With DFT-PBEsol, we obtain for Pd2TiTe2 (P-3m1) a magnetic moment of 0.00 μB per atom.

Calculations on HoLiS₂ (R-3m) with DFT-r2SCAN yield a volume of 20.1 Å³ per atom.

Experimentally, Na2S (Fm-3m) has a bulk modulus of 49.4 GPa (antifluorite, isothermal, literature value used as model input). Calculations on cubic disodium sulfide with PET-OMAD-S (machine-learned potential) yield a bulk modulus of 28 GPa.

Calculations on BeOHF (Pmn2₁) with DFT-HSE06 yield a calculated band gap of 8.36 eV.

When Mn2B (I4/mcm) is measured, the density is 7.2 g/cm³ (CuAl2 type, directly measured, not X-ray, direct density measurement) and a = 5.148, c = 4.208 Å (CuAl2 type, X-ray diffraction). Calculations on Mn2B (I4/mcm) with DFT-PBEsol yield a density of 7.856 g/cm³, a mean distance to the nearest neighbour of 2.106 Å, a lattice constant a of 5.012 Å, a lattice constant c of 4.062 Å and a mean distance from the Mn site to its 15 nearest neighbours of 2.442 Å.

Calculations on TlMoF4 (C2) with DFT-r2SCAN yield a magnetic moment of 0.00 μB per atom.

Measurements on Mn0.5Cr0.5O2 (alloy, orthorhombically distorted rutile, CaCl2 type, Pnnm) find a saturation moment per atom of 0.107 μB. With PBE+U, we obtain for manganese(II) chromate (MnCrO₄) (P2₁/c) a largest atomic moment of 2.82 μB, a magnetisation of 1.00 T, a size of the spin polarisation at Fermi level of 100 % and a lead of parallel spins over the best other order of 31 meV per magnetic atom.

Calculations on Rh2IrH (P-3m1) with PBEsol with the coupling to phonons yield a Sommerfeld coefficient γ of 12.90 mJ/(mol K²).

In experiments on BiFeO3 (R3c), the volume is 12.46 Å³/atom (298 K, diffraction). Calculations on bismuth iron oxide (BiFeO₃) (P4₁) with r2SCAN+U yield a volume of 13.6 Å³ per atom.

With r2SCAN+rVV10, we obtain for YTl₂NaCl₆ (Fm-3m) a formation energy of -1.99 eV per atom.

Calculations on Ra2YPaO6 (C2/m) with DFT-r2SCAN yield a density of 8.32 g/cm³, an energy above competing phases of -101 meV/atom and a cohesive energy of 6.63 eV/atom.

Calculations on Cs₂SiP₂ (Ibam) with DFT-r2SCAN yield a density of 3.53 g/cm³, an energy above competing phases of -119 meV/atom and a cohesive energy of 3.18 eV/atom.